At the r²SCAN+U level, orthorhombic iron chromium iridium oxide (FeCr2IrO8) (space group Cmmm) shows an E_above_hull of 40 meV per atom, a DOS at EF of 0.43 per eV per atom, a bare Sommerfeld coefficient of 12.2 mJ/(mol K²), a D_calc of 6.62 g/cm3 and a formation energy with SOC of -1.648 eV per atom. According to DFT-r2SCAN, tetragonal Sc5CuAu4 intermetallic (space group P4/mmm) has an E_above_hull of 8 meV per atom, an atomization energy per atom of 4.51 eV per atom, a DOS at EF of 0.59 per eV per atom, a bare Sommerfeld coefficient of 13.8 mJ/(mol K²), a D_calc of 9.45 g/cm3 and a formation energy with SOC of -0.765 eV per atom. According to r²SCAN+rVV10, rhombohedral gadolinium thorium arsenide (GdThAs2) (space group R-3m) has an E_above_hull of 2 meV per atom, an atomization energy per atom of 5.89 eV per atom, a DOS at EF of 0.38 per eV per atom, a bare Sommerfeld coefficient of 3.60 mJ/(mol K²), a D_calc of 8.60 g/cm3 and a formation energy with SOC of -1.696 eV per atom. At the DFT-r2SCAN level, calcite LuBO3 shows a phonon entropy at 50 K of 7.0 J/(mol K), a phonon entropy at 100 K of 24.5 J/(mol K), a phonon entropy at 200 K of 59.0 J/(mol K), a phonon entropy at 298 K of 88.0 J/(mol K), a phonon entropy at 600 K of 154.0 J/(mol K) and a phonon entropy at 1000 K of 211.5 J/(mol K). At the PBEsol+DMFT level, the (0001) surface of Pd3AuSb8 (space group R-3) (11.3 Å film) shows an electronic specific-heat coefficient γ of 14.23 mJ/(mol K²). At the DFT-r2SCAN level, alpha-quartz BeF2 shows a molar heat capacity at constant volume at 50 K of 8.7 J/(mol K), a molar heat capacity at constant volume at 100 K of 20.4 J/(mol K), a molar heat capacity at constant volume at 200 K of 37.8 J/(mol K), a molar heat capacity at constant volume at 298 K of 49.5 J/(mol K), a molar heat capacity at constant volume at 600 K of 65.7 J/(mol K) and a molar heat capacity at constant volume at 1000 K of 71.1 J/(mol K). Experiment gives it a heat capacity of 51.84 J/(mol K) (298.15 K, adiabatic calorimetry). According to PBEsol, quasi-harmonic to first order, at constant pressure, with the electrons' part, if any, tetragonal Tm2CoIn8 intermetallic (space group P4/mmm) has a constant-pressure heat capacity at room temperature calculated with PBEsol of 277 J/(mol K). At the DFT-r2SCAN level, cubic Pd2ZrGa intermetallic (space group Fm-3m) shows an E_above_hull of 52 meV per atom, an atomization energy per atom of 4.93 eV per atom, a DOS at EF of 0.65 per eV per atom, a bare Sommerfeld coefficient of 6.08 mJ/(mol K²) and a D_calc of 9.42 g/cm3. According to DFT-r2SCAN, tetragonal strontium rhodium carbide (SrRhC2) (space group P41) has an E_above_hull of 53 meV per atom, an atomization energy per atom of 5.76 eV per atom, a DOS at EF of 0.32 per eV per atom, a bare Sommerfeld coefficient of 3.00 mJ/(mol K²) and a D_calc of 5.79 g/cm3. At the DFT-r2SCAN level, cubic FeNiIrGa intermetallic (space group F-43m) shows an E_above_hull of 32 meV per atom, an atomization energy per atom of 5.11 eV per atom, a DOS at EF of 0.86 per eV per atom, a bare Sommerfeld coefficient of 8.08 mJ/(mol K²), a D_calc of 12.18 g/cm3 and a formation energy with SOC of -0.279 eV per atom. At the HSE06, harmonic level, rhombohedral Ta2Ru4ZnSn intermetallic (space group R-3m) shows a vibrational entropy at 298 K (HSE06) of 240.8 J/(mol K), an upper edge divided by lower edge of the lowest-frequency gap in the HSE06 phonon spectrum (set to 1 without a gap) of 1, a highest Γ-point phonon frequency without LO-TO splitting (HSE06) of 249 cm⁻¹, a largest imaginary phonon frequency (HSE06, given as negative, 0 if none) of 0 cm⁻¹, a lowest ω_opt(Γ) from HSE06 (< 0 if imaginary) of 116 cm⁻¹ and a first moment of the normalized HSE06 phonon DOS of 182 cm⁻¹. According to PBEsol+DMFT, tetragonal rhodium cobalt germanide (Rh2CoGe) (space group I4/mmm) has an electronic specific-heat coefficient γ of 35.564 mJ/(mol K²). According to DFT-PBEsol, MoP (space group P-6m2) has a directionally averaged linear coefficient of thermal expansion (CTE) at room temperature of 5.207 10⁻⁶/K, a Gruneisen gamma at room temperature of 1.464, a heat capacity at constant pressure (300 K) of 42.76 J/(mol K) and an entropy at 298.15 K of 41.04 J/(mol K). According to DFT-r2SCAN, orthorhombic KGa intermetallic (space group Pnma) has an E_above_hull of 74 meV per atom, an atomization energy per atom of 1.96 eV per atom, a DOS at EF of 0.27 per eV per atom, a bare Sommerfeld coefficient of 1.26 mJ/(mol K²) and a D_calc of 2.52 g/cm3. According to r²SCAN+rVV10, cubic thallium silver tin bromide (Tl4AgSn3Br12) (space group Im-3m) has an E_above_hull of 110 meV per atom, an atomization energy per atom of 2.79 eV per atom, a DOS at EF of 0.18 per eV per atom, a bare Sommerfeld coefficient of 8.2 mJ/(mol K²), a D_calc of 5.38 g/cm3 and a formation energy with SOC of -0.702 eV per atom. At the r²SCAN+rVV10 level, C6H4Cl2N2NiO (space group P2/c) shows a phonon entropy at 50 K of 19 J/(mol K), a phonon entropy at 100 K of 61 J/(mol K), a phonon entropy at 200 K of 141 J/(mol K), a phonon entropy at 298 K of 206 J/(mol K), a phonon entropy at 600 K of 371 J/(mol K) and a phonon entropy at 1000 K of 528 J/(mol K). At the DFT-r2SCAN level, tetragonal BaPtAl3 intermetallic (space group I4mm) shows an E_above_hull of 98 meV per atom, an atomization energy per atom of 4.35 eV per atom, a DOS at EF of 0.48 per eV per atom, a bare Sommerfeld coefficient of 5.65 mJ/(mol K²), a D_calc of 6.18 g/cm3 and a formation energy with SOC of -0.645 eV per atom. According to PBEsol+DMFT, hexagonal Mg2CoSn intermetallic (space group P63/mmc) (+2% uniaxial strain along [11-20]) has an electronic specific-heat coefficient γ of 8.016 mJ/(mol K²). At the DFT-r2SCAN level, Y3Ga4Ge2 (space group P-62m) shows an E_above_hull of 99 meV per atom, an atomization energy per atom of 4.15 eV per atom, a DOS at EF of 0.38 per eV per atom, a bare Sommerfeld coefficient of 8.01 mJ/(mol K²) and a D_calc of 6.28 g/cm3. At the DFT-r2SCAN level, cubic Mn2FeRu intermetallic (space group F-43m) shows an E_above_hull of 108 meV per atom, an atomization energy per atom of 4.35 eV per atom, a DOS at EF of 0.86 per eV per atom, a bare Sommerfeld coefficient of 8.12 mJ/(mol K²) and a D_calc of 8.14 g/cm3. At the DFT-r2SCAN level, Ni5Pt6Zn (space group Cmmm) shows an E_above_hull of 7 meV per atom, an atomization energy per atom of 5.11 eV per atom, a DOS at EF of 0.81 per eV per atom, a bare Sommerfeld coefficient of 23.0 mJ/(mol K²), a D_calc of 15.91 g/cm3 and a formation energy with SOC of -0.196 eV per atom. According to r²SCAN+U, PrCu3Ru4O12 (space group Im-3) has an E_above_hull of 18 meV per atom, a DOS at EF of 0.28 per eV per atom, a bare Sommerfeld coefficient of 13.2 mJ/(mol K²), a D_calc of 7.33 g/cm3 and a net magnetisation without the 4f contribution of 8 μB per formula unit. At the DFT-r2SCAN level, TiCoRhSi (space group F-43m) shows an E_above_hull of 40 meV per atom, an atomization energy per atom of 5.67 eV per atom, a DOS at EF of 0.11 per eV per atom, a bare Sommerfeld coefficient of 1.08 mJ/(mol K²) and a D_calc of 7.67 g/cm3. At the r²SCAN+rVV10 level, trigonal yttrium gallium iodide (YGaI) (space group P-3m1) shows an E_above_hull of 0.0 meV per atom, an atomization energy per atom of 4.17 eV per atom, a DOS at EF of 0.21 per eV per atom, a bare Sommerfeld coefficient of 1.50 mJ/(mol K²), a D_calc of 5.53 g/cm3 and a formation energy with SOC of -1.219 eV per atom.